DFT results

DFT-r2SCAN gives tetragonal Pt₄SeS₃ (P4̄m2) an atomic volume of 19.4 Å3/atom.
DFT-PBEsol predicts that trigonal GaCsPH (P3m1) has an atomic volume of 22.3 Å3/atom.
DFT-PBEsol gives rhombohedral Sn₃Ge₂C₃ (R3m) an atomic volume of 17.5 Å3/atom.
PET-OMat-S+D3(BJ) (machine-learned potential) predicts that Sn2SiS2Se4 (P3m1) (at 1 GPa) has an atomic volume of 22.4 Å3/atom.
DFT-r2SCAN predicts that Li5InO4 (P2/m) has an atomic volume of 9.1 Å3/atom.
DFT-PBEsol predicts that Mg6ZnAl (Cmmm) (Cmmm order) has an atomic volume of 20.2 Å3/atom.
DFT-r2SCAN predicts that hexagonal LuTeH (P6̄m2) has an atomic volume of 18.3 Å3/atom.
DFT-r2SCAN gives cubic CoTi₃B (Pm3̄m) an atomic volume of 15.0 Å3/atom.
PET-OMat-S (machine-learned potential) predicts that tetragonal Sn₂V₅Hf (P4̄m2) has an atomic volume of 16.4 Å3/atom.
r2SCAN+rVV10 gives rhombohedral Y₂P (R3̄m) an atomic volume of 27.5 Å3/atom.
DFT-PBEsol gives tetragonal NiPt₂Mo (P4/mmm) an atomic volume of 13.8 Å3/atom.
DFT-r2SCAN gives Tb2Fe3Al (R-3m) an atomic volume of 17.4 Å3/atom.
DFT-r2SCAN predicts that monoclinic Ta₂ULiN₄ (P2/m) has an atomic volume of 11.3 Å3/atom.
DFT-r2SCAN predicts that orthorhombic NbZr₂O₂N₃ (Cmc2₁) has an atomic volume of 13.8 Å3/atom.
r2SCAN+U+rVV10 predicts that tetragonal V₂NbTiO₉F (P4/n) has an atomic volume of 12.4 Å3/atom.
BEEF-vdW gives monoclinic ZnAgCd₂ (Pm) an atomic volume of 20.2 Å3/atom.
r2SCAN+rVV10 gives tetragonal TaCa₂O₄ (I4/mmm) (at 2 GPa) an atomic volume of 13.2 Å3/atom.
r2SCAN+SOC gives rhombohedral Cu₄PdY (R3m) an atomic volume of 15.0 Å3/atom.
DFT-r2SCAN predicts that tetragonal TlCuSe₂ (I4̄2d) has an atomic volume of 25.7 Å3/atom. Experimentally, it has a volume of 24.81 Å³/atom (diffraction).
DFT-r2SCAN gives rhombohedral BiRh₄Mg₃ (R3̄m) an atomic volume of 15.7 Å3/atom.
DFT-r2SCAN predicts that cubic MnZr₃O (Pm3̄m) has an atomic volume of 17.6 Å3/atom.
DFT-r2SCAN predicts that orthorhombic BaCl₂O₆ (Fdd2) has an atomic volume of 17.0 Å3/atom.
r2SCAN+rVV10 gives Tl3InNp2Se6 (C2/m) an atomic volume of 29.2 Å3/atom.
r2SCAN+rVV10 gives monoclinic KFrSe₅ (Cm) an atomic volume of 32.2 Å3/atom.